First-principles data

## LiBa₂CuP₂ (No. 62)
r2SCAN meta-GGA results
optical dielectric constant: 9.09
lowest Γ-point optical vibrational wavenumber: 63 cm^-1
ω_max(Γ) with LO–TO splitting: 389 cm^-1

## ZnTe (F-43m), +0.5% biaxial strain in the (001) plane
GGA-PBEsol results
polycrystalline longitudinal sound velocity: 3.811 km/s
transverse elastic wave velocity in the polycrystal: 2.053 km/s
elastic Debye temperature θD: 224.7 K
measured: unstrained ZnTe (F-43m): longitudinal speed of sound = 3.8 km/s (298 K); unstrained ZnTe (cubic, F-43m): Debye temperature = 225 K (single crystal)

## MnP-type PdGe
GGA-PBE results
calculated energy band gap: 0.00 eV

## cubic Cu₂Te
HSE06 hybrid DFT results
formation energy per atom: -0.12 eV per atom
measured: Cu2Te (phase not stated): formation enthalpy = -10 kcal/mol, or -0.145 eV/atom (298 K)

## alpha-Ta2C (P-3m1)
GGA-PBE results
lowest ω_opt(Γ) (< 0 if imaginary): 124.2 cm^-1

## tetragonal LiBO₂, (001) biaxial strain, ε = +0.75%
PW91 results
V/N: 7.4 Å3/atom
measured: unstrained LiBO2 (P21/c): volume = 9.26 Å³/atom (diffraction)

## Ba₃Ho₄O₉ (No. 146)
GGA-PBEsol results
remark: 4f moments left out
magnetic moment per atom: 0.00 Bohr magnetons per atom

## PbHgF₄ (No. 141)
r²SCAN+rVV10 results
bulk modulus K: 94 GPa

## AcTaO4 (C2/c)
r2SCAN meta-GGA results
density: 8.80 g/cm^3
E_hull (compound itself excluded from the hull): 25 meV/atom
atomization energy per atom: 7.31 eV per atom

## zinc-blende ZnS (No. 216), (001) biaxial strain, ε = -2%
Stillinger-Weber (force field) results
energy relative to the unstrained structure: 5.176 meV/atom
⟨σ∥⟩ (tension positive): -2.325 GPa

## Li₄H₃ (No. 160)
r²SCAN, from the optical spectrum results
intraband plasma energy ħω_p: 3.08 eV

## TmScTeS₂ (No. 59)
HSE06 hybrid DFT results
remark: 4f levels left out
calculated minimum direct band gap: 2.17 eV

## Pt₂In₃ (No. 164)
GGA-PBEsol results
V/N: 19.8 Å3/atom

## YBi₄O₄Cl₇ (001) surface (No. 2)
r²SCAN+rVV10 results
surface ionization potential (semilocal DFT): 7.83 eV
surface electron affinity at the semilocal level: 4.41 eV

## LiTiPdTl (No. 216)
r2SCAN meta-GGA results
density: 9.35 g/cm^3
E_hull (compound itself excluded from the hull): 83 meV/atom
atomization energy per atom: 3.43 eV per atom

## LiHgAs (No. 216)
PET-OMat-S (machine-learned potential) results
Hill-averaged shear modulus GH: 20.98 GPa
Young's modulus (Voigt–Reuss–Hill average): 54.61 GPa
elastic modulus C11: 67.04 GPa
elastic modulus C12: 35.12 GPa
elastic modulus C44: 25.20 GPa
Voigt-Reuss-Hill Poisson ratio ν_VRH: 0.301

## Cd₂ZnGe (No. 216)
PBEsol+D3(BJ) results
electronic density of states near the Fermi level (within about 0.2 eV): 0.325 states/eV per atom
mean Fermi velocity ⟨vF⟩: 9.632 10⁵ m/s

## UMnPN (No. 129)
r²SCAN+rVV10 results
density: 9.14 g/cm^3
E_hull (compound itself excluded from the hull): -27 meV/atom
atomization energy per atom: 5.71 eV per atom
density of states at the Fermi level: 0.44 per eV per atom

## In₂GaAs₃ (No. 186), (0001) biaxial strain, ε = -0.5%
PBEsol+D3(BJ) results
energy relative to the unstrained structure: 0.648 meV/atom
⟨σ∥⟩ (tension positive): -0.680 GPa

## zinc-blende GaAs (No. 216), under 6 GPa pressure
GW (G₀W₀@PBEsol) results
calculated energy band gap: 1.62 eV
measured: GaAs (zincblende, F-43m) at ambient pressure: band gap = 1.5 eV

## AlB2-type YB₂, under 4 GPa pressure
GGA-PBEsol results
elastic modulus C13: 99.73 GPa
elastic modulus C33: 374.1 GPa
elastic modulus C44: 182.5 GPa
Voigt-Reuss-Hill Poisson ratio ν_VRH: 0.153
polycrystalline longitudinal sound velocity: 8.855 km/s
transverse elastic wave velocity in the polycrystal: 5.667 km/s

## BaSnF₆ (No. 148)
r²SCAN+rVV10 results
density: 5.41 g/cm^3
E_hull (compound itself excluded from the hull): -121 meV/atom
atomization energy per atom: 4.80 eV per atom

## Ga2AlP3 (P3m1)
PET-OMAD-S (machine-learned potential) results
Hill-averaged shear modulus GH: 44.03 GPa
Young's modulus (Voigt–Reuss–Hill average): 111.6 GPa
elastic modulus C11: 147.1 GPa
elastic modulus C12: 50.24 GPa
elastic modulus C13: 41.49 GPa
elastic modulus C33: 156.9 GPa

## BiGaO3 (R3c)
HSE06+D3 results
calculated minimum direct band gap: 4.49 eV
density: 9.25 g/cm^3

## Fe₂Se₃O₉ (No. 176), [0001] axis strained by +3%, remaining dimensions unchanged
r2SCAN meta-GGA results
remark: not the ground state
mean distance to the closest neighbouring atom: 1.739 Å
shortest Se–neighbor distance in the first coordination shell: 1.698 Å
maximum distance from Se to its first-shell neighbors: 1.736 Å

## Cs₃AcCl₆ (No. 167)
GGA-PBE results
density: 3.08 g/cm^3
E_hull (compound itself excluded from the hull): 16 meV/atom
atomization energy per atom: 3.68 eV per atom

## LuHCl (R-3m)
r²SCAN+rVV10 results
density: 6.96 g/cm^3
E_hull (compound itself excluded from the hull): -54 meV/atom
atomization energy per atom: 4.36 eV per atom
density of states at the Fermi level: 0.14 per eV per atom

## PdAgH2 (R-3m)
isotropic Eliashberg theory in PBEsol results
superconducting Tc within the isotropic approximation to Eliashberg theory: 0.5 K

## SnSi7 (R3m)
PET-OMAD-S (machine-learned potential) results
remark: without LO-TO splitting
ω_max(Γ): 485 cm^-1

## spinel MgGa2O4 (Fd-3m)
GGA-PBEsol results
formation energy per atom: -2.25 eV per atom

## SrMg₂In₂ (No. 139)
phonons alone in r²SCAN, at 300 K results
electronic mean free path ℓ at room temperature calculated with r²SCAN: 8.7 nm

## Mn2FeSi (P4/nmm)
r2SCAN meta-GGA results
density: 6.76 g/cm^3
atomization energy per atom: 4.20 eV per atom
density of states at the Fermi level: 0.46 per eV per atom